{"compound": "Ag2 K1 Li1 S2", "space_group": "P2₁/m", "method": "r2SCAN+rVV10", "net spin moment [μB per atom]": 0.00}
{"compound": "WTeO5", "space_group": "P21", "system": "gap: HSE06, wavelength: 589, thickness: 500", "method": "r2SCAN+rVV10 with independent particles and HSE06's gap, where absorption reaches 1 per μm", "photon energy at which the absorption coefficient reaches 1 μm⁻¹ [eV]": 3.76}
{"compound": "Ag", "space_group": "Fm-3m", "system": "at 20 GPa", "experiment": "Ag (Fm-3m) at ambient pressure: volume = 16.87 Å³/atom (diffraction)", "method": "DFT-PBEsol", "atomic volume [Å³/atom]": 14.8}
{"compound": "Co8 S7", "space_group": "Amm2", "method": "DFT-r2SCAN", "computed E_gap [eV]": 0.26}
{"compound": "Ir3Pd3Pt4H2", "space_group": "P-4m2", "method": "r2SCAN, from the optical spectrum", "intraband plasma frequency [eV]": 6.06}
{"compound": "AuCu3-type ScIn₃", "space_group": "Pm3̄m", "system": "at the lattice parameters of YIn₃", "method": "DFT-PBE", "remark": "without LO-TO splitting", "ω_max(Γ) [cm-1]": 153}
{"compound": "MgBe3H8", "space_group": "P-4", "method": "DFT-r2SCAN", "heat of formation [eV/atom]": -0.10}
{"compound": "Al1 As1 In1 P1", "space_group": "R3m", "system": "+3% (0001) biaxial strain", "method": "HSE06@PBE", "computed E_gap [eV]": 1.40}
{"compound": "pyrite-type RuS2", "space_group": "Pa-3", "experiment": "band gap = 1.4 eV", "method": "DFT-PBEsol", "computed E_gap [eV]": 0.50}
{"compound": "La1 O6 Ta1 Th1", "space_group": "P321", "method": "DFT-r2SCAN", "computed E_gap [eV]": 4.49}
{"compound": "zinc-blende ZnS", "space_group": "F4̄3m", "system": "+3% (001) biaxial strain", "experiment": "unstrained ZnS (zincblende, F-43m): hole mass = 0.59 m_e (300 K)", "method": "DFT-PBEsol", "directionally averaged hole effective mass (harmonic mean) [m_e]": 0.347, "E(ε) − E(0) [meV/atom]": 9.104, "average in-plane normal stress (+ tensile, − compressive) [GPa]": 2.550}
{"compound": "Cl1 Ga1 Se1", "space_group": "P6₃mc", "method": "a calculation of effective masses (r2SCAN on HSE06+D3's structure, without spin-orbit coupling)", "lowest hole effective mass in any crystal direction [m_e]": 0.99, "hole effective mass in the heaviest direction [m_e]": 3.45, "splitting between the top two valence bands at the VBM [eV]": 0.00, "closest approach in energy of the next band to the lowest conduction band in the vicinity of the CBM [eV]": 0.41, "smallest energy separation to the next band among states near the valence band maximum [eV]": 0.00}